Computed values

orthorhombic Zr3Si2B4 in No. 65 by GGA-PBE → calculated density 5.65 g/cm³, energy above the lowest-energy combination of other phases 267 meV/atom, cohesive energy 6.49 eV per atom, total density of states (TDOS) at E_F 0.37 per eV per atom
tetragonal LuCo2 intermetallic in No. 141, double counting: fixed, kelvin: 600 by PBEsol+DMFT at 600 K with a fixed double counting → smaller of the magnetic-ion shares of the valence and conduction band edge states in DMFT, taken as 0 when no gap exists or a wide band sets it 0.0 %
LuAl3C3 in P63/mmc by r2SCAN+D3 → volume per atom 12.0 Å³/atom
Mo2CuAl5 in P-4m2 by r²SCAN → calculated density 5.63 g/cm³, energy above the lowest-energy combination of other phases -18 meV/atom, cohesive energy 4.50 eV per atom, total density of states (TDOS) at E_F 0.05 per eV per atom
hexagonal TcIr3 intermetallic in No. 194 by r²SCAN → calculated density 19.81 g/cm³, energy above the lowest-energy combination of other phases 24 meV/atom, cohesive energy 7.08 eV per atom, total density of states (TDOS) at E_F 0.90 per eV per atom
cubic MoSBr in No. 216 by evGW0 → calculated electronic band gap 1.86 eV
trigonal potassium lanthanum mercury selenide (KLaHg2Se4) in No. 164 by r2SCAN+rVV10 → hole effective mass in the heaviest direction 1.55 m_0, splitting between the top two valence bands at the VBM 0.00 eV, minimum CB to CB+1 separation ΔE_min around the CBM 0.71 eV, minimum splitting between the top two valence bands near the VBM 0.00 eV, splitting between the spin-up and spin-down conduction band minima 0.00 eV, splitting between the spin-up and spin-down valence band maxima 0.00 eV
Li2PbYbF6 in Fm-3m by HSE → net magnetic moment μ 0.00 μ_B/atom
NaAu3Se2 in P-3m1 by r2SCAN, of the electrons alone → refr. index 2.775
cubic KPbNbTcO6 in No. 216 by HSE → ΔH_f -1.97 eV per atom
cubic LiIr intermetallic in No. 221 by GGA-PBE → volume per atom 12.1 Å³/atom; vs experiment: LiIr (P-6m2): volume = 13.36 Å³/atom (diffraction)
orthorhombic yttrium ruthenium germanide (Y3Ru2Ge3) in No. 63 by r²SCAN → calculated density 7.10 g/cm³, energy above the lowest-energy combination of other phases 5 meV/atom, cohesive energy 5.42 eV per atom, total density of states (TDOS) at E_F 0.38 per eV per atom
Y3Ni2CuGa3 in P-62m by r²SCAN → calculated density 6.76 g/cm³, energy above the lowest-energy combination of other phases 31 meV/atom, cohesive energy 4.38 eV per atom, total density of states (TDOS) at E_F 0.66 per eV per atom
tetragonal actinium nickel silicide (AcNiSi3) in No. 107 by GGA-PBEsol → volume per atom 17.5 Å³/atom
stannite CuMn2InSe4 by r²SCAN → hole effective mass in the heaviest direction 3.17 m_0, splitting between the top two valence bands at the VBM 0.04 eV, minimum CB to CB+1 separation ΔE_min around the CBM 1.01 eV, minimum splitting between the top two valence bands near the VBM 0.00 eV, splitting between the spin-up and spin-down conduction band minima 0.00 eV, splitting between the spin-up and spin-down valence band maxima 0.00 eV
tetragonal cesium lithium cadmium telluride (CsLiCdTe2) in No. 131 by r2SCAN+rVV10 → calculated minimum vertical gap between the valence and conduction bands 2.01 eV
NaBiSn2Te4 in R-3m by r2SCAN+rVV10 → calculated density 6.30 g/cm³, energy above the lowest-energy combination of other phases 5 meV/atom, cohesive energy 3.04 eV per atom
fluorite NpO2 by r²SCAN → average sound velocity v_m 2.72 km s⁻¹, highest acoustic velocity v_max over all propagation directions 5.95 km s⁻¹, speed of the slowest acoustic mode in its slowest direction 1.95 km s⁻¹, characteristic acoustic impedance of the polycrystalline material 58.4 MRayl, κ_min (Cahill, 300 K) 0.90 W m-1 K-1
vanadium rhenium sulfide (VReS4), freestanding sheet by HSE → electron affinity (EA) 4.40 eV
cubic rubidium hafnium fluoride (Rb2HfF6) in No. 225 by r2SCAN+rVV10 → ΔH_f -3.68 eV per atom
orthorhombic hafnium titanium oxide (HfTiO4) in No. 18, -2% biaxial strain parallel to (001) by GGA-PBE (remark: doubtful) → elastic strain energy 9.720 meV/atom
orthorhombic cesium lead oxide (Cs2Pb2O3) in No. 63 by r2SCAN+rVV10 → net magnetic moment μ 0.00 μ_B/atom
monoclinic lithium chromium oxide (Li2CrO3) in No. 12, double counting: following, kelvin: 600 by PBEsol+DMFT at 600 K → smaller of the magnetic-ion shares of the valence and conduction band edge states in DMFT, taken as 0 when no gap exists or a wide band sets it 0.0 %
orthorhombic cesium palladium selenide (Cs2Pd3Se4) in No. 69, temperature: 300 by r2SCAN+rVV10 → LTC in the direction of easiest heat flow at room temperature from the phonon Boltzmann equation at the r2SCAN level 2.67 W m-1 K-1, directionally averaged lattice thermal conductivity κ_l at room temperature for a monoisotopic composition (Peierls–Boltzmann equation, r2SCAN) 1.96 W m-1 K-1, r2SCAN BTE 4ph share of heat-carrying phonon scattering at room temperature 13 %, MFP below which phonons contribute 50% of κ_lat at room temperature (r²SCAN, BTE) 15.2 nm
rhombohedral CsIO3 in No. 160 by r2SCAN+rVV10 → ΔH_f -1.09 eV per atom; vs experiment: CsIO3 (phase not stated): formation enthalpy = -526.3 kJ/mol, or -1.091 eV/atom (298 K)
Li2ZnBO2(BO3) in Cmc21, gap: HSE06, wavelength: 589, thickness: 500 by r2SCAN with independent particles and HSE06's gap, at long wavelengths → static refractive index in the independent-particle approximation 1.65, Δn(ω→0) in the IPA 0.067
tetradymite-type Bi2SeTe2 by HSE → calculated electronic band gap 0.51 eV; vs experiment: band gap = 0.3 eV
tetragonal scandium nickel silicide (Sc5Ni2Si) in No. 140, NSP calculation by GGA-PBE → calculated density 4.10 g/cm³, cohesive energy 4.83 eV per atom, total density of states (TDOS) at E_F 1.03 per eV per atom
rhombohedral cadmium iodide (CdI2) in No. 166 by vdW-DF-cx → calculated direct band gap 2.081 eV; vs experiment: CdI2 (P63mc): smallest direct gap = 3.8 eV (at an unstated temperature, by optical reflectivity, on a single crystal)
GeSiCSn in P3m1, -2% biaxial strain in the (0001) plane by MACE-MPA-0 (machine-learned potential) → elastic strain energy 8.921 meV/atom, average in-plane stress (tensile positive) -3.852 GPa
alpha-quartz SiO2 in P3121, +1.2% uniaxial strain along [0001] by BKS (force field) → elastic strain energy 0.578 meV/atom, axial stress under uniaxial loading (tensile positive) 1.206 GPa
HfZr2N3 in P-3m1 by r²SCAN → lowest optical phonon frequency at Γ (imaginary shown as negative) 119.8 cm^-1, phonon-induced electrical resistivity parallel to the basal plane at room temperature 16.89 μΩ cm, 300 K lattice-scattering resistivity along c 17.95 μΩ cm, electron-phonon mass enhancement parameter λ 0.872, electron mean free path λ (300 K) 4.517 nm